According to r2SCAN meta-GGA, AuPd₂La₃ (R3̄c) has an average volume per atom of 28 Å³ per atom. At the optPBE-vdW level, Ge₃NO₄F₃ (R3) shows an average volume per atom of 17 Å³ per atom. At the r2SCAN meta-GGA level, La2Y2Si2O (I4/mmm) shows an average volume per atom of 24 Å³ per atom. At the r2SCAN meta-GGA level, Ga₂BeGeN₄ (Pc) shows an average volume per atom of 10 Å³ per atom. According to PET-OMAD-S+D3(BJ) (machine-learned potential), wurtzite GaAs (P63mc) (-1.5% biaxial strain in the (11-20) plane) has an average volume per atom of 22 Å³ per atom. In the lab, unstrained GaAs (F-43m) shows a volume of 22.59 Å³/atom (diffraction). According to r2SCAN meta-GGA, Li2Sc2TiS6 (C2/m) has an average volume per atom of 19 Å³ per atom. At the r2SCAN+U level, Ir₄NiCa₁₅O₂₄ (C2) shows an average volume per atom of 13 Å³ per atom. According to r2SCAN+U+rVV10, NiK₂Cl₄ (I4/mmm) has an average volume per atom of 25 Å³ per atom.